According to r2SCAN+U, hematite (Fe2O3) has a pressure coefficient of the band gap dE_g/dP of -0.1 meV/GPa, a computed band gap volume deformation potential of 0.03 eV, a computed direct-gap volume deformation potential aV of 0.13 eV, a relative change in magnetic moment per unit volumetric strain, (dM/M)/(dV/V) of 0.14 and a K of 215 GPa. In experiments on Fe2O3 (R-3c), the bulk modulus is 202.7 GPa (hematite, polycrystal, 298 K, isothermal, ultrasonic interferometry).

At the r2SCAN+rVV10 level, POCl2F (P21/c) shows a pressure coefficient of the band gap dE_g/dP of 38.5 meV/GPa, a computed band gap volume deformation potential of -0.40 eV, a computed direct-gap volume deformation potential aV of -0.57 eV and a K of 10.5 GPa.

At the r2SCAN+U level, HoMnO3 (Pnma) (remark: 4f levels left out; 4f moments left out) shows a pressure coefficient of the band gap dE_g/dP of -24.1 meV/GPa, a computed band gap volume deformation potential of 4.29 eV, a computed direct-gap volume deformation potential aV of 4.23 eV, a relative change in magnetic moment per unit volumetric strain, (dM/M)/(dV/V) of 0.16 and a K of 178 GPa.

According to r2SCAN+U, ScWF6 (R-3) has a pressure coefficient of the band gap dE_g/dP of 20.7 meV/GPa, a computed band gap volume deformation potential of -0.17 eV, a computed direct-gap volume deformation potential aV of 0.12 eV, a relative change in magnetic moment per unit volumetric strain, (dM/M)/(dV/V) of -0.01 and a K of 8.3 GPa.

At the r2SCAN+U level, LaMnF5 (C2/c) shows a pressure coefficient of the band gap dE_g/dP of -39.4 meV/GPa, a computed band gap volume deformation potential of 3.06 eV, a computed direct-gap volume deformation potential aV of 1.91 eV, a relative change in magnetic moment per unit volumetric strain, (dM/M)/(dV/V) of 0.03 and a K of 77.7 GPa.

According to r2SCAN+rVV10, CsBiCl14 (P1) has a pressure coefficient of the band gap dE_g/dP of -72.1 meV/GPa, a computed band gap volume deformation potential of 0.57 eV, a computed direct-gap volume deformation potential aV of 0.32 eV and a K of 7.9 GPa.

According to r2SCAN, double perovskite Ba2CaTeO6 has a pressure coefficient of the band gap dE_g/dP of 75.4 meV/GPa, a computed band gap volume deformation potential of -8.88 eV, a computed direct-gap volume deformation potential aV of -8.88 eV and a K of 118 GPa.

At the r2SCAN level, SrCuTeO5 (C2/c) shows a pressure coefficient of the band gap dE_g/dP of 36.6 meV/GPa, a computed band gap volume deformation potential of -3.58 eV, a computed direct-gap volume deformation potential aV of -3.31 eV, a relative change in magnetic moment per unit volumetric strain, (dM/M)/(dV/V) of -0.12 and a K of 97.8 GPa.

At the r2SCAN+rVV10 level, SeS (Fddd) shows a pressure coefficient of the band gap dE_g/dP of -356 meV/GPa, a computed band gap volume deformation potential of 1.87 eV, a computed direct-gap volume deformation potential aV of 1.26 eV and a K of 5.2 GPa.

According to r2SCAN+rVV10, Sr5As3F (I4/mcm) has a pressure coefficient of the band gap dE_g/dP of 53.9 meV/GPa, a computed band gap volume deformation potential of -2.30 eV, a computed direct-gap volume deformation potential aV of -2.30 eV and a K of 42.7 GPa.

At the r2SCAN+rVV10 level, C6H4PbS2 (P2_1/c) shows a pressure coefficient of the band gap dE_g/dP of -51.6 meV/GPa, a computed band gap volume deformation potential of 1.39 eV, a computed direct-gap volume deformation potential aV of 0.02 eV and a K of 26.9 GPa.

According to r2SCAN, CuSnSbO6 (P42nm) has a pressure coefficient of the band gap dE_g/dP of 26.1 meV/GPa, a computed band gap volume deformation potential of -5.11 eV, a computed direct-gap volume deformation potential aV of -5.22 eV, a relative change in magnetic moment per unit volumetric strain, (dM/M)/(dV/V) of -0.09 and a K of 196 GPa.

At the r2SCAN+U level, ZnNiSnO4 (Imma) shows a pressure coefficient of the band gap dE_g/dP of 17.9 meV/GPa, a computed band gap volume deformation potential of -3.00 eV, a computed direct-gap volume deformation potential aV of -3.00 eV, a relative change in magnetic moment per unit volumetric strain, (dM/M)/(dV/V) of 0.01 and a K of 168 GPa.

At the r2SCAN+rVV10 level, Mg2Cd2TeSe3 (C2) shows a pressure coefficient of the band gap dE_g/dP of 62.0 meV/GPa, a computed band gap volume deformation potential of -3.02 eV, a computed direct-gap volume deformation potential aV of -3.02 eV and a K of 48.8 GPa.

At the r2SCAN+rVV10 level, C18H16CoN6O2S2 (P-1) shows a pressure coefficient of the band gap dE_g/dP of -58.0 meV/GPa, a computed band gap volume deformation potential of 0.72 eV, a computed direct-gap volume deformation potential aV of 0.36 eV, a relative change in magnetic moment per unit volumetric strain, (dM/M)/(dV/V) of -0.03 and a K of 12.4 GPa.

According to r2SCAN+rVV10, CdSe (R3m) has a pressure coefficient of the band gap dE_g/dP of 41.5 meV/GPa, a computed band gap volume deformation potential of -2.24 eV, a computed direct-gap volume deformation potential aV of -2.24 eV and a K of 54.0 GPa. Experiment gives CdSe (P63mc) a pressure slope of the gap of 50 meV/GPa. Experiment gives CdSe (wurtzite, P63mc) a bulk modulus of 53 GPa.

According to r2SCAN, YScS3 (Pnma) has a pressure coefficient of the band gap dE_g/dP of -25.5 meV/GPa, a computed band gap volume deformation potential of 2.00 eV and a K of 78.6 GPa.

According to r2SCAN+rVV10, In2GaAs3 (I-4m2) has a pressure coefficient of the band gap dE_g/dP of 90.8 meV/GPa, a computed band gap volume deformation potential of -5.83 eV, a computed direct-gap volume deformation potential aV of -5.83 eV and a K of 64.1 GPa.

According to r2SCAN, ordered Cs0.5Li0.5LaO2 (Cmcm) has a pressure coefficient of the band gap dE_g/dP of -20.7 meV/GPa, a computed band gap volume deformation potential of 1.63 eV, a computed direct-gap volume deformation potential aV of 1.57 eV and a K of 78.7 GPa.

According to r2SCAN, CuZn2F6 (P4_2/mnm) has a pressure coefficient of the band gap dE_g/dP of 2.8 meV/GPa, a computed band gap volume deformation potential of -0.34 eV, a computed direct-gap volume deformation potential aV of -0.35 eV, a relative change in magnetic moment per unit volumetric strain, (dM/M)/(dV/V) of 0.02 and a K of 122 GPa.

According to r2SCAN, KLi2As (Pmmn) has a pressure coefficient of the band gap dE_g/dP of 144 meV/GPa, a computed band gap volume deformation potential of -3.04 eV, a computed direct-gap volume deformation potential aV of -3.04 eV and a K of 21.1 GPa.

At the r2SCAN+U+rVV10 level, Ge2WF8 (P-1) shows a pressure coefficient of the band gap dE_g/dP of -7.1 meV/GPa, a computed band gap volume deformation potential of 0.12 eV, a computed direct-gap volume deformation potential aV of -0.01 eV, a relative change in magnetic moment per unit volumetric strain, (dM/M)/(dV/V) of 0.03 and a K of 16.7 GPa.

At the r2SCAN level, YAgSn2S4 (P2/m) shows a pressure coefficient of the band gap dE_g/dP of -32.8 meV/GPa, a computed band gap volume deformation potential of 2.15 eV and a K of 65.7 GPa.

According to r2SCAN+rVV10, C6H4BrNO (P21/c) has a pressure coefficient of the band gap dE_g/dP of -99.6 meV/GPa, a computed band gap volume deformation potential of 1.16 eV, a computed direct-gap volume deformation potential aV of 0.69 eV and a K of 11.7 GPa.

According to r2SCAN+rVV10, Ba5CrN5 (C2/m) has a pressure coefficient of the band gap dE_g/dP of 1.6 meV/GPa, a computed band gap volume deformation potential of -0.06 eV, a computed direct-gap volume deformation potential aV of -0.07 eV and a K of 35.8 GPa.

According to r2SCAN, olivine-type Lu2ZnS4 has a pressure coefficient of the band gap dE_g/dP of -34.7 meV/GPa, a computed band gap volume deformation potential of 2.58 eV, a computed direct-gap volume deformation potential aV of 2.58 eV and a K of 74.2 GPa.

According to r2SCAN+U, TaMo2O8 (Cm) has a pressure coefficient of the band gap dE_g/dP of -63.7 meV/GPa, a computed band gap volume deformation potential of 0.96 eV, a computed direct-gap volume deformation potential aV of 0.91 eV, a relative change in magnetic moment per unit volumetric strain, (dM/M)/(dV/V) of 0.08 and a K of 15.0 GPa.

At the r2SCAN level, BaTi6O13 (P-1) shows a pressure coefficient of the band gap dE_g/dP of -0.9 meV/GPa, a computed band gap volume deformation potential of 0.12 eV, a computed direct-gap volume deformation potential aV of 0.14 eV and a K of 136 GPa.

According to r2SCAN, α-Pb3V2O8 has a pressure coefficient of the band gap dE_g/dP of -27.5 meV/GPa, a computed band gap volume deformation potential of 1.00 eV, a computed direct-gap volume deformation potential aV of 1.00 eV and a K of 36.5 GPa.

According to r2SCAN, ordered Ba0.5Sr0.5SO4 (P-3m1) has a pressure coefficient of the band gap dE_g/dP of 17.9 meV/GPa, a computed band gap volume deformation potential of -0.95 eV, a computed direct-gap volume deformation potential aV of -0.95 eV and a K of 52.9 GPa.

At the r2SCAN level, CuSbF7 (Imma) shows a pressure coefficient of the band gap dE_g/dP of -5.9 meV/GPa, a computed band gap volume deformation potential of 0.06 eV, a computed direct-gap volume deformation potential aV of 0.14 eV, a relative change in magnetic moment per unit volumetric strain, (dM/M)/(dV/V) of -0.02 and a K of 9.3 GPa.

At the r2SCAN+rVV10 level, MgZn2Te3 (Cc) shows a pressure coefficient of the band gap dE_g/dP of 101 meV/GPa, a computed band gap volume deformation potential of -4.75 eV, a computed direct-gap volume deformation potential aV of -4.75 eV and a K of 47.1 GPa.